At the PBEsol+DMFT level, LuNiZn4 (F-43m) shows a γel of 9.774 mJ/(mol K²).
According to r2SCAN+rVV10, amorphous Si0.73C0.27 (mass density 2.199 g cm⁻³) (remark: a learned potential made the glass) has a phonon contribution to the entropy at 300 K of 1.92 k_B per atom and a zero-point vibrational energy (ZPVE) of 76.8 meV atom⁻¹.
At the harmonic phonons in HSE06 (as a correction to r2SCAN's, with PBEsol+U's Born charges) level, Mn4Ta2O9 (P-3c1) shows a lattice vibrational entropy at 298 K from HSE06 harmonic phonons of 316 J/(mol K), an isochoric phonon heat capacity at 298 K (harmonic, HSE06 hybrid functional) of 296 J/(mol K), a first phononic band gap edge ratio ω_top/ω_bottom from HSE06 (1 when there is no gap) of 1.02, a HSE06 highest zone-center phonon frequency without the non-analytical correction of 799 1/cm, a minimum phonon frequency ω_min from the HSE06 hybrid functional (negative if imaginary, otherwise 0) of 0 1/cm and a lowest zone-center optical phonon frequency (HSE06, imaginary shown as negative) of 59 1/cm. When it is measured, the highest zone-centre phonon is 789 cm⁻¹ (polycrystal, 295 K, Raman).
According to r2SCAN, Sc3Fe2Zn (P4/mmm) has an E above hull of 130 meV atom⁻¹, an E_coh per atom of 3.91 eV/atom, a total density of states (TDOS) at EF of 0.60 per eV per atom, a bare Sommerfeld coefficient of 8.46 mJ/(mol K²) and a mass density of 4.92 g/cm3.
At the r2SCAN level, amorphous Mo59Ta29Ni12 (remark: a learned potential made the glass; some cells are partly ordered) shows a phonon contribution to the entropy at 300 K of 4.26 k_B per atom and a zero-point vibrational energy (ZPVE) of 28.9 meV atom⁻¹.
At the PBEsol+DMFT level, Cr2MoVN4 (P3m1) (P3m1 order with 9% unlike pairs) shows a γel of 15.352 mJ/(mol K²).
At the r2SCAN level, CaRh2In9 (P6/mmm) shows an E above hull of 54 meV atom⁻¹, an E_coh per atom of 3.24 eV/atom, a total density of states (TDOS) at EF of 0.31 per eV per atom, a bare Sommerfeld coefficient of 8.9 mJ/(mol K²) and a mass density of 7.43 g/cm3.
At the r2SCAN level, MnCuZn6 (P4/mmm) shows an E above hull of 27 meV atom⁻¹, an E_coh per atom of 2.06 eV/atom, a total density of states (TDOS) at EF of 0.27 per eV per atom, a bare Sommerfeld coefficient of 5.12 mJ/(mol K²) and a mass density of 7.85 g/cm3.
At the PBEsol level, YAlN2 (C2/m) shows a wavenumber of the lowest-lying optical phonon at the Brillouin zone centre (negative if imaginary) of 154.9 1/cm, an ε∞ (isotropic average) of 6.050, a mean linear thermal expansivity at 300 K of 4.487 ×10⁻⁶ K⁻¹, a Gruneisen gamma at 300 K of 0.779, a Cp at 300 K of 73.16 J/(mol K) and a 298.15 K entropy of 66.48 J/(mol K).
According to PBEsol+DMFT, TaRuPd4 (F-43m) (on the lattice of TaRuNi4) has a γel of 19.878 mJ/(mol K²).
According to r2SCAN+rVV10, La2FeSi (R3m) has an E above hull of 169 meV atom⁻¹, an E_coh per atom of 4.84 eV/atom, a total density of states (TDOS) at EF of 0.70 per eV per atom, a bare Sommerfeld coefficient of 6.60 mJ/(mol K²) and a mass density of 5.32 g/cm3.
According to r2SCAN, LaPtAg (Pmma) has an E above hull of 67 meV atom⁻¹, an E_coh per atom of 4.94 eV/atom, a total density of states (TDOS) at EF of 0.61 per eV per atom, a bare Sommerfeld coefficient of 4.29 mJ/(mol K²), a mass density of 10.17 g/cm3 and a formation energy E_f calculated with spin–orbit coupling (SOC) of -0.758 eV/atom.
According to PBEsol+DMFT, Ru2AlSi (Fm-3m) has a γel of 4.208 mJ/(mol K²).
At the r2SCAN level, Mg2IrSn2 (C2/m) shows an E above hull of 73 meV atom⁻¹, an E_coh per atom of 3.70 eV/atom, a total density of states (TDOS) at EF of 0.36 per eV per atom, a bare Sommerfeld coefficient of 4.25 mJ/(mol K²), a mass density of 7.36 g/cm3 and a formation energy E_f calculated with spin–orbit coupling (SOC) of -0.281 eV/atom.
According to r2SCAN, La2W2O9 (P-1) has a heat capacity at 50 K and constant volume of 52 J/(mol K), a heat capacity at 100 K and constant volume of 118 J/(mol K), a heat capacity at 200 K and constant volume of 202 J/(mol K), a heat capacity at 298 K and constant volume of 247 J/(mol K), a heat capacity at 600 K and constant volume of 299 J/(mol K) and a heat capacity at 1000 K and constant volume of 315 J/(mol K).
According to r2SCAN, Ba2AuZn4Ga3 (P-4m2) has an E above hull of 57 meV atom⁻¹, an E_coh per atom of 2.59 eV/atom, a total density of states (TDOS) at EF of 0.39 per eV per atom, a bare Sommerfeld coefficient of 9.2 mJ/(mol K²), a mass density of 7.07 g/cm3 and a formation energy E_f calculated with spin–orbit coupling (SOC) of -0.403 eV/atom.
At the PBEsol+DMFT level, CoCuAl2 (Cmme) shows a γel of 1.236 mJ/(mol K²).
According to PBEsol+DMFT, Ag2CuAlS4 (I-4) has a γel of 18.736 mJ/(mol K²).
According to r2SCAN+U, CoMn2O4 (I41/amd) has a phonon contribution to the entropy (T = 50 K) of 4.9 J/(mol K), a phonon contribution to the entropy (T = 100 K) of 25.2 J/(mol K), a phonon contribution to the entropy (T = 200 K) of 77.0 J/(mol K), a phonon contribution to the entropy (T = 298 K) of 123.9 J/(mol K), a phonon contribution to the entropy (T = 600 K) of 228.9 J/(mol K) and a phonon contribution to the entropy (T = 1000 K) of 314.3 J/(mol K).
At the r2SCAN level, ScCuGa (P-6m2) shows an E above hull of 18 meV atom⁻¹, an E_coh per atom of 4.13 eV/atom, a total density of states (TDOS) at EF of 0.45 per eV per atom, a bare Sommerfeld coefficient of 3.15 mJ/(mol K²) and a mass density of 6.01 g/cm3.
According to r2SCAN, Th2Fe17 (R-3m) has an E above hull of 13 meV atom⁻¹, an E_coh per atom of 4.79 eV/atom, a total density of states (TDOS) at EF of 0.63 per eV per atom, a bare Sommerfeld coefficient of 28.1 mJ/(mol K²), a mass density of 8.75 g/cm3 and a formation energy E_f calculated with spin–orbit coupling (SOC) of 0.003 eV/atom.
At the r2SCAN level, BaSr2Ga2Al3 (P63/mmc) shows an E above hull of 0.0 meV atom⁻¹, an E_coh per atom of 3.21 eV/atom, a total density of states (TDOS) at EF of 0.35 per eV per atom, a bare Sommerfeld coefficient of 6.48 mJ/(mol K²) and a mass density of 4.23 g/cm3.
At the r2SCAN+rVV10 level, Cu2GaTe3 (Cc) shows an E above hull of 0.0 meV atom⁻¹, an E_coh per atom of 3.37 eV/atom, a total density of states (TDOS) at EF of 0.40 per eV per atom, a bare Sommerfeld coefficient of 5.58 mJ/(mol K²), a mass density of 6.16 g/cm3 and a formation energy E_f calculated with spin–orbit coupling (SOC) of -0.234 eV/atom.
At the r2SCAN level, CaPt2AlSn (P4/nmm) shows an E above hull of 118 meV atom⁻¹, an E_coh per atom of 4.99 eV/atom, a total density of states (TDOS) at EF of 0.53 per eV per atom, a bare Sommerfeld coefficient of 6.30 mJ/(mol K²), a mass density of 9.44 g/cm3 and a formation energy E_f calculated with spin–orbit coupling (SOC) of -0.905 eV/atom.